Calculated properties

Q: What does r2SCAN+rVV10 give for cobalt carbodiimide (P63/mmc, no. 194) (-1% (0001) biaxial strain)?
A: The density of states within about 0.2 eV of the Fermi level is 0.324 states/eV per atom, the energy relative to the unstrained cell is 1.566 meV/atom and the mean in-plane stress, positive in tension is -2.771 GPa.

Q: What does r2SCAN meta-GGA give for Mg1 Sc1 Zn2 (Fm-3m, no. 225)?
A: The mean Bader charge (Sc) is 1.40 e, the mean Bader charge (Mg) is 1.54 e and the mean Bader charge (Zn) is -1.47 e.

Task: estimate the r2SCAN+rVV10 with HSE06 band edges result for the C2/c LuNbO4 (110)/P42/mnm SnO2 (100) interface.
Answer: valence offset (film less substrate) 0.992 eV and conduction offset (film less substrate) 3.34 eV

Task: estimate the r2SCAN+U result for Fe2 O18 Se6 Sr3 (R-3c, no. 167) (T = 600 K).
Answer: cubic forces at classical thermal displacements percent of harmonic 22, four phonon percent of heat carrying phonons scattering 11 and tunnelling percent of conductivity 34

Q: What does r2SCAN+rVV10 and r2SCAN give for ordered Cd0.2Zn0.8Te0.8S0.2 (Imm2, no. 44)?
A: The largest longitudinal e is 0.04 C/m², the largest longitudinal d is 0.6 pC/N, the largest shear d is 0.8 pC/N, the size of hydrostatic d is 0.4 pC/N, the largest longitudinal g is 6.4 mV m/N and the largest thickness coupling k2 is 0.0 %.

Task: estimate the HSE06 hybrid DFT result for Ge on Si's site in beta-Si3N4 (P63/m).
Answer: transition level above valence band (0/-2) 4.74 eV and transition level below conduction band (0/-2) 1.03 eV

Q: What does r2SCAN meta-GGA give for Gd1 H1 O1 S1 (P21/m, no. 11)?
A: The mean spins with what they induce (Gd) is 7 μB.

Task: estimate the r2SCAN+rVV10 result for NaPb2NpTe4 (P2/m).
Answer: formation energy -0.88 eV per atom

Q: What does r2SCAN with HSE06 band edges give for a VNi2 contact on CdSe (0001) (remark: this method failed its lab check)?
A: The electron barrier is -0.10 eV and the hole barrier is 1.51 eV.

Task: estimate the HSE06 hybrid DFT result for Hg1 O8 Pb2 U1 (Pmmm, no. 47).
Answer: theoretical band gap 0.64 eV

Q: What does r2SCAN meta-GGA give for ordered Sc2Ge0.5Si0.5N (P-6m2, no. 187)?
A: The electrons per atom (filled shells, Si 3p) is 3.0, the band centre from the Fermi level (filled shells, Si 3p) is -2.55 eV, the electrons per atom (filled shells, N 2p) is 4.2 and the band centre from the Fermi level (filled shells, N 2p) is -4.20 eV.

Q: What does GGA-PBEsol give for Al4 Cu2 Mo1 Nb1 (P-4m2, no. 115)?
A: The volume is 14.4 Å³ per atom.

Q: What does r2SCAN+rVV10 give for R-3m Bi (01-12) on an I-42m Zr3GeO8 (103) substrate?
A: The shortest distance across is 2.60 Å and the interface dipole is -1.22 eV.

As measured, AgCrS2 (R3m) has a Néel temperature of 41.6 K (by neutron diffraction and magnetic susceptibility, on a polycrystal) and a Curie-Weiss temperature of -55 K.
Task: estimate the r2SCAN meta-GGA result for silver chromium disulfide (R-3m, no. 166).
Answer: Neel temperature 62 K, mean field temperature 122 K, Curie Weiss temperature 94 K, magnon bandwidth 36 meV, fastest magnon speed 2.6 km/s and slowest magnon speed 0.69 km/s

Q: What does r2SCAN + spin-orbit coupling give for electrons in ZnAl2Te4 (I-4)?
A: The highest power factor over relaxation time (300 K) is 11 ×10¹⁰ W/(m K² s), the highest power factor over relaxation time (600 K) is 40 ×10¹⁰ W/(m K² s) and the highest power factor over relaxation time (900 K) is 76 ×10¹⁰ W/(m K² s).

Q: What does r2SCAN meta-GGA give for melt-quenched amorphous As36Se64 (at.%) (remark: a learned potential made the glass)?
A: The static dielectric constant is 10.134.

Q: What does TASK give for an Al_In[0] center (site 2 of 2) in Al3 As6 B1 In2 (Cm, no. 8) (calculated in a cell of 36 atoms)?
A: The theoretical widest gap near the Fermi level is 1.170 eV and the theoretical gap between filled and empty levels is 1.170 eV.

Q: What does r2SCAN meta-GGA give for thallium pyrovanadate (P-3m1, no. 164)?
A: The bulk modulus is 37 GPa.

Q: What does r2SCAN meta-GGA give for Co1 Ga1 Ir1 Mn1 (F-43m, no. 216)?
A: The permittivity at 633 nm (ε1) is 12 and the permittivity at 633 nm (ε2) is 23.

Q: What does r2SCAN meta-GGA give for Ca2TeF2 (I4/mmm) (at 300 K)?
A: The cubic forces at classical thermal displacements percent of harmonic is 18, the four phonon percent of heat carrying phonons scattering is 12 and the tunnelling percent of conductivity is 5.

Task: estimate the MACE-MPA-0 (machine-learned potential) result for Ba1 La2 Ru1 (R3m, no. 160).
Answer: bulk modulus 21 GPa

Task: estimate the r2SCAN meta-GGA result for Cu7 Hf2 (C2/m, no. 12).
Answer: plasma frequency 3.69 eV, rms Fermi velocity 3.56 ×10⁵ m/s, resistivity times mean free path 14.2 ×10⁻¹⁶ Ω m², lowest plasma frequency 3.18 eV, highest plasma frequency 4.17 eV and resistivity times mean free path along best axis 11.1 ×10⁻¹⁶ Ω m²

Q: What does r2SCAN+rVV10 give for Cs2LiScCl6 (R-3m)?
A: The rms displacement along one axis at 0 K (Cs) is 0.049 Å, the rms displacement along one axis at 0 K (Li) is 0.106 Å, the rms displacement along one axis at 0 K (Sc) is 0.049 Å and the rms displacement along one axis at 0 K (Cl) is 0.063 Å.

Q: What does revM11 give for MgCdTe2 (Amm2) (+2% uniaxial strain along [010])?
A: The onset of strong absorption (10 per μm) is 6.476 eV, the reflectance at 589 nm is 10.83 %, the refractive index at 589 nm is 1.981, the extinction coefficient at 589 nm is 0.000, the refractive index at 193 nm is 2.666 and the extinction coefficient at 193 nm is 0.097.

Task: estimate the r2SCAN meta-GGA result for KLi3U4S12 (Im-3).
Answer: energy above hull 77 meV/atom, cohesive energy 4.68 eV/atom, density 4.87 g/cm³ and formation energy with spin-orbit coupling -1.548 eV/atom

Q: What does r2SCAN+rVV10 give for Fe1 In3 Ir4 (P4/mmm, no. 123)?
A: The density of states within about 0.2 eV of the Fermi level is 0.351 states/eV per atom, the spin polarisation near the Fermi level is -26.50 % and the largest spin moment on one atom is 3.501 μB.

Task: estimate the r2SCAN+rVV10 result for Al1 Ca6 Sb2 (P-62m, no. 189).
Answer: shear modulus 20.1 GPa, Young's modulus 51.0 GPa, Poisson ratio 0.27, density 3.02 g/cm³, hydrostatic bulk modulus 36.7 GPa and universal anisotropy index 0.86

Task: estimate the r2SCAN+rVV10 result for Mg1 P1 Rb1 (P4/nmm, no. 129).
Answer: electron density of states mass 0.45 m_e, effective density of conduction states at 300 K 7.7e+18 per cm³, distance to the next conduction band 0.00 eV, hole mass 0.94 m_e, hole density of states mass 2.4 m_e and effective density of valence states at 300 K 9.6e+19 per cm³

Q: What does r2SCAN meta-GGA give for Eu1 Ni6 S8 (R-3, no. 148)?
A: The field gradient Vzz (Eu) is -10.8 ×10²¹ V/m², the field gradient's asymmetry (Eu) is 0.00, the quadrupole coupling size (Eu) is 236 MHz, the highest NQR line (Eu) is 70.8 MHz, the field gradient Vzz (Ni) is -7.87 ×10²¹ V/m² and the field gradient's asymmetry (Ni) is 0.15.

Q: What does r2SCAN+rVV10 give for La2TeS2 (P-3m1) (at 600 K)?
A: The lattice thermal conductivity within one 100 nm grain (a) is 1.7 W/(m K), the lattice thermal conductivity within one 100 nm grain (b) is 1.7 W/(m K) and the lattice thermal conductivity within one 100 nm grain (c) is 1.9 W/(m K).

Q: What does r2SCAN meta-GGA give for Al3 Cu1 La1 (I4mm, no. 107)?
A: The net magnetic moment is 0.00 μB per atom.

Q: What does r2SCAN+rVV10 give for Ge2 Se3 (R-3m, no. 166)?
A: The states at the Fermi level is 0.44 per eV per atom.